Calculations on GaTa3 (Pm-3n) with SevenNet-0 (machine-learned potential) yield a shear modulus (VRH average) of 48.16 GPa, an E_VRH of 133.3 GPa, an elastic tensor component C11 of 259.5 GPa, an elastic tensor component C12 of 158.3 GPa, an elastic tensor component C44 of 46.59 GPa and a ν_VRH of 0.384.

Calculations on Pb5Sn3Rh4 (P-43m) (+2.4% strain along [110], no Poisson relaxation) with AM05 yield a calculated band gap of 0.00 eV.

With BLYP, we obtain for Al5NiY (P4/mmm) a DOS within ~0.2 eV of EF of 0.370 states/eV per atom.

Calculations on alpha-quartz SiO2 (P3221) with LDA yield a calculated minimum vertical band gap of 6.030 eV. Measurements on SiO2 (P42/mnm) find an optical gap of 8.75 eV (single crystal, 290 K, optical absorption threshold).

With r²SCAN, we obtain for Zn5Pt4Mn (Pmma) a Vzz at the Mn nucleus of -3.76 ×10²¹ V/m², an EFG asymmetry parameter η at the Mn site of 0.37, a magnitude of CQ(Mn) of 30.0 MHz and a highest nuclear quadrupole resonance frequency of manganese of 8.78 MHz.

Calculations on PuMn3Cs2F12 (C2/m) with r2SCAN+U yield a number of electrons in occupied 5p states per Cs atom of 6.0, an occupied Cs 5p band centre relative to EF of -8.45 eV, a number of electrons in occupied 3d states per Mn atom of 5.0, an occupied Mn 3d band centre relative to EF of -3.10 eV, a number of electrons in occupied 6d states per Pu atom of 1.0 and an occupied Pu 6d band centre relative to EF of -5.89 eV.

Calculations on conduction-band electrons in AlLaTe2 (Pm) with r2SCAN + spin-orbit coupling (remark: The undoped crystal's own electrons and holes change the coefficient by 10 μV/K or more up to 10¹⁸ per cm³ at 600 K and up to 10¹⁹ at 900 K, and the second set's often at heavier doping and lower temperature too. Those values, of which some even have their sign reversed, hang on the gap, and on giving electrons and holes the same relaxation time. r2SCAN usually makes a gap too narrow. HSE06 gives these bands a gap of 0.56 eV) yield a Seebeck coefficient at 600 K and a carrier concentration of 1e+18 cm⁻³ of -421 μV/K, a Seebeck coefficient at 600 K and a carrier concentration of 1e+19 cm⁻³ of -379 μV/K, a Seebeck coefficient at 600 K and a carrier concentration of 1e+20 cm⁻³ of -206 μV/K and a Seebeck coefficient at 600 K and a carrier concentration of 1e+21 cm⁻³ of -93 μV/K.

With HSE, we obtain for the vacancy-arsenic pair (V_Ga–As_Ga) in gallium arsenide (remark: As_Ga–v_Ga can rearrange into a lower defect; shallow levels aren't counted) a lowest stable charge state q_min of -2 e.

Calculations on TaNiP8 (P-31c) with r²SCAN yield a CIE L* of 76, an a* (CIELAB colour) of 0.00, a CIE 1976 b* coordinate of 3 and a chroma in the CIE L*a*b* colour space of 3.

Calculations on Bi2Ir (Pnnm) with r2SCAN+rVV10 yield a calculated band gap of 0.00 eV. Experiment gives Bi2Ir (monoclinic, P21/c) a band gap of 0 eV (a metal, no gap).

With r²SCAN, we obtain for Cd2MgS3 (P3m1) a lowest ω_opt(Γ) (< 0 if imaginary) of 28.30 cm⁻¹, a ⟨ε∞⟩ of 4.799 and a long-wavelength refractive index n∞ averaged over polarisation directions of 2.191.

Calculations on LaCa3As3 (P213) with r2SCAN+rVV10 yield a Vzz at the La nucleus of -4.95 ×10²¹ V/m², an EFG asymmetry parameter η at the La site of 0.00, a magnitude of CQ(La) of 24.7 MHz, a highest nuclear quadrupole resonance frequency of lanthanum of 5.29 MHz, a Vzz at the As nucleus of 5.96 ×10²¹ V/m² and an EFG asymmetry parameter η at the As site of 0.80.